{"compound": "PtBa(10-10)", "space_group": "P-6m2, hexagonal", "method": "PBE", "remark": "may be polar", "surface energy [J/m²]": 0.30}
{"compound": "La3Ca", "space_group": "Pm-3m, cubic", "method": "PBEsol", "longitudinal speed of sound in a polycrystal [km/s]": 2.936, "transverse speed of sound in a polycrystal [km/s]": 1.670, "elastic Debye temperature [K]": 168.3}
{"compound": "Bi2Ni2NbLi", "space_group": "I-42d, tetragonal", "method": "r²SCAN+rVV10", "magnetic moment [μB per atom]": 0.00}
{"compound": "Ba2ZrO4", "space_group": "I4/mmm", "method": "diffusion Monte Carlo on cohesion (with LDA's fixed nodes)", "cohesive energy by diffusion Monte Carlo [eV per atom]": 6.30}
{"compound": "φ-In2Ag", "method": "r²SCAN", "volume [Å³ per atom]": 22.4, "observed": "volume 22.17 Å³/atom (diffraction)"}
{"compound": "face-centered cubic Pt", "method": "AM05", "volume [Å³ per atom]": 14.9, "observed": "volume 15.09 Å³/atom (diffraction)"}
{"compound": "ZnLu2BaO5", "space_group": "P4/mbm, tetragonal", "method": "r²SCAN", "volume [Å³ per atom]": 13.1}
{"compound": "Ta2CCl2", "space_group": "P63/mmc", "method": "r²SCAN+rVV10", "density [g/cm³]": 9.36, "energy above competing phases [meV/atom]": 139, "cohesive energy [eV/atom]": 6.47, "states at Fermi level [per eV per atom]": 0.03}
{"compound": "LuOBr", "space_group": "P4/nmm, tetragonal", "method": "rev-vdW-DF2", "density [g/cm³]": 7.60}
{"compound": "ScCl3", "space_group": "R-3, rhombohedral", "method": "rev-vdW-DF2", "magnetic moment [μB per atom]": 0.00}
{"compound": "Ru7B3", "space_group": "P6_3mc, hexagonal", "method": "PBE", "magnetic moment [μB per atom]": 0.00}
{"compound": "NbSiC2", "space_group": "P-4m2, tetragonal", "method": "PBEsol", "formation energy [eV per atom]": 0.08}